DFT results

Crystal	Symmetry	Theory	Result	measured
ThGeO4	I41/amd	r²SCAN	high-frequency relative permittivity 3.73; min ω_opt(Γ) 107 cm-1; ω_max(Γ) with LO–TO splitting 832 cm-1	-
NaAlSi	P4/nmm	PBEsol	cell parameter a 4.106 Å; c 7.301 Å; calculated density 2.106 g/cm³; average nearest-neighbor distance 2.745 Å; minimum first-shell distance around Na 3.113 Å; maximum first-shell Na–neighbour separation r_max 3.524 Å	a = 4.119, c = 7.362 Å (polycrystal)
Ba4Cl5F3	P-43m	PBEsol	maximum zone-centre vibrational frequency of the computational cell 219.6 cm-1	-
rock-salt AgBr	Fm-3m	LDA	average ε∞ 6.926; isotropically averaged refractive index n(λ → ∞) 2.632; signed birefringence (nε − nω) 0.000	electronic permittivity 4.6 (table mostly at 300 K), refractive index 2.253 (bromargyrite (halite type), at 589 nm)